r2SCAN gives C2 Pr1 Rh1 [No. 38] an unscreened plasma energy of the conduction electrons of 2.34 eV, a lowest principal unscreened plasma frequency of 2.13 eV, an energy of the lowest plasmon mode of 13.65 eV, a solar absorptance of an opaque sample of 58 %, a visible light transmittance of a 10 nm film of 32 % and a width of the photon-energy range with hyperbolic dispersion of 0.00 eV. r²SCAN+rVV10 predicts that amorphous Sb20Se80 (remark: a learned potential made the glass) has a density (d) of 4.779 g/cc, a mean coordination of 2.30, a bond length averaged over all bonds of 2.531 Å and a formation energy per atom of -0.0289 eV per atom. HSE06 predicts that As2 Ba1 Ga2 [No. 14] has a volume of 26.0 Å^3/atom. In the lab, it shows a volume of 25.62 Å³/atom (200 K, diffraction). HSE06 gives a nearest-neighbor V_Se–V_Zn pair in Se1 Zn1 a binding energy E_b for Fermi energy at mid-gap (isolated defects minus complex) of 2.10 eV, a binding energy E_b for Fermi energy at the conduction band edge (isolated defects minus complex) of 0.88 eV and a binding energy E_b for neutral pair from neutral constituents (isolated defects minus complex) of 3.65 eV. r²SCAN+U+rVV10 gives Cl8 Rb2 V3 [No. 12] a magnetic polarization J of 0.099 T. r²SCAN+rVV10 gives Cl4 Hg1 Tl2 [No. 55] a volume of 28.8 Å^3/atom. HSE06 gives Mo1 N4 Zn3 [No. 62] a formation energy per atom of -0.19 eV per atom. optB88-vdW gives CsSrInI6 [P312] (remark: doubtful: it relaxed to a cell whose proportions differ from the given one's by over 8%) a formation energy per atom of -1.47 eV per atom. PBEsol predicts that cristobalite-type PNO [No. 24] (-1% biaxial strain parallel to (010)) has a frequency of the lowest Γ-point optical mode (negative values denote imaginary frequencies) of 219.7 1/cm, a mean phonon thermal conductivity κ_ph at a temperature of 300 K of 48.73 W/m-K and a κ_l,avg (300 K, no isotope scattering) of 48.79 W/m-K. r2SCAN predicts that P3 V1 [No. 44] has a per-atom electron population of the occupied V(3d) states of 4.1, an occupied V 3d band centre relative to E_F of -2.26 eV, a per-atom electron population of the occupied P(3p) states of 3.4 and an occupied P 3p band centre relative to E_F of -4.40 eV. r2SCAN predicts that Cu1 F9 K3 Pd2 [No. 12] has a cohesive energy of 3.70 eV per atom and a theoretical density of 4.25 g/cc. PET-MAD-S 1.6 (machine-learned potential) gives Au3 Li1 Y4 [No. 123] a bulk modulus K of 64 GPa. MS-B86bl gives Ir3 Pt1 [No. 139] a mean density of states in a window of roughly ±0.4 eV centred on E_F of 1.092 states/eV per atom. HSE06 gives Si substituting for Ga (site 2 of 5) in In3Ga5P8 [Cm] (1 in 15) (remark: doubtful) a computed widest gap in the density of states around E_F of 1.165 eV, a total spin magnetic moment of the cell of 0.500 μ_B and a maximum spin magnetic moment on a single atom of 0.031 μ_B. r²SCAN+rVV10 gives In2 S1 Te2 [No. 9] (temperature: 300) a κ_L along c at 300 K (r2SCAN-BTE) of 2.73 W/m-K. r2SCAN predicts that Al1 La2 Rh3 Si4 [No. 115] has a worst-axis resistivity scaling figure of merit ρ_0 × λ of 33.9 ×10⁻¹⁶ Ω m². HSE06 predicts that Ba3 In1 N1 [No. 221] has a computed band gap of 0.00 eV. r2SCAN gives N1 V1 W1 [No. 129] a small-sphere absorption in water over the 400–700 nm range of 10 μm²/μm³ and a small-sphere absorption in water over the 700–1350 nm range of 5.0 μm²/μm³. r²SCAN+rVV10 with HSE06 band edges gives As_i in Al3 As5 Ba3 [No. 167] (at the allowed chemical potentials that minimize its formation energy) a formation energy (charge -1, Fermi level at VBM) of 1.85 eV and a formation energy (charge -3, Fermi level at VBM) of 5.49 eV. optB88-vdW predicts that Nb3 Ta2 W1 [No. 8] has a computed band gap of 0.00 eV. r2SCAN gives Gd1 Os2 Si2 [No. 139] a CIE L* of 68, a CIELAB a* (+ red, − green) of -1, a CIELAB b* (+ yellow, − blue) of 0.00 and a colour coordinate C* (CIELAB) of 1. r²SCAN with spin–orbit coupling predicts that Ga2 Se4 Sr1 [No. 66] has a VB spin splitting of 0.00 meV, a linear-in-k valence-band spin-splitting parameter of 0.00 eV Å, a conduction band spin-splitting energy of 0.00 meV and a k-linear conduction-band spin-splitting coefficient of 0.00 eV Å. r²SCAN+rVV10 gives Ba2 O1 Se1 [No. 129] (remark: elastically unstable) a theoretical density of 5.28 g/cc. r2SCAN gives As1 F1 Mn1 Sr1 [No. 129] (temperature: 300 K) a frequency at 50% cumulative lattice thermal conductivity of 62 1/cm and a frequency at 90% cumulative lattice thermal conductivity of 149 1/cm.